Computed values

Q: What does r2SCAN+rVV10 give for InGaS2 in P-1?
A: The density is 4.65 g/cm³ and the cohesive energy is 3.65 eV/atom.

Q: What does Boltzmann equation in PBEsol give for SrTa2S4 in No. 44 (temperature: 300)?
A: The mean lattice thermal conductivity at 300 K by the Boltzmann equation in PBEsol is 12.42 W/(m K).

Task: estimate the r2SCAN result for CuTlInGa3 in No. 129 (without spin polarization).
Answer: density 7.87 g/cm³, cohesive energy 2.83 eV/atom and states at Fermi level 0.317 per eV per atom

Q: What does linear response in r2SCAN give for KRh2As2 in No. 139?
A: The electron-phonon coupling λ is 0.25.

Q: What does PET-OMat-S (machine-learned potential) give for NiAs-type MnSe (+0.5% uniaxial strain parallel to [1-100]) (remark: without LO-TO splitting)?
A: The highest zone-center phonon frequency is 186 cm-1.

Task: estimate the r2SCAN result for K2NaRhF6 in No. 225 (remark: doubtful).
Answer: hole mass (harmonic mean over directions) 6.203 m_e

Task: estimate the LAK result for LaAs in No. 216.
Answer: volume 40.6 Å³/atom
As measured, LaAs (Fm-3m) has a volume of 29.09 Å³/atom (diffraction).

Task: estimate the r2SCAN result for Li3RhH6 in No. 14.
Answer: formation energy -0.45 eV/atom